First-principles data

- MnAsTe2 (R-3m, No. 166), superlattice, 1/1 stacking: DFT (r2SCAN) (remark: doubtful: it includes the strain energy of another functional's geometry) ΔHf -0.02 eV atom⁻¹
- Zn2(BO3)Br (R-3c, No. 167): DFT (r2SCAN) ΔHf -1.85 eV atom⁻¹
- B2 ScZn (Pm-3m, No. 221): DFT (r2SCAN) ΔHf -0.41 eV atom⁻¹; vs measured: formation enthalpy -83 kJ/mol (298 K, high-temperature direct synthesis calorimetry)
- Ti4FeRh (P4/mmm, No. 123): DFT (r2SCAN) ΔHf -0.37 eV atom⁻¹
- SrSnBr4 (P2/m, No. 10): r2SCAN+rVV10 ΔHf -1.57 eV atom⁻¹
- Zn2CoF6 (C2/c): r2SCAN+U ΔHf -2.44 eV atom⁻¹
- C15 TaCr2: MS-PBEl ΔHf 0.02 eV atom⁻¹; vs measured: formation enthalpy -27 kJ/mol (cubic, 298 K)
- Y6Si2AsSe3 (C2/m): DFT (r2SCAN) ΔHf -1.70 eV atom⁻¹